compound & symmetry & case & expt. & theory & remark & result \\
\hline
Ge2As2Se5 & P-3m1 & holes & - & HSE06+SOC & - & highest power factor over relaxation time (with a coefficient of at least 100 microvolt per K, 300 K) 12 ×10¹⁰ W/(m K² s) \\
UIr2Si2 & P4/nmm & - & volume = 16.25 Å³/atom (diffraction) & DFT (LDA) & not the ground state & volume 16 Å³ per atom \\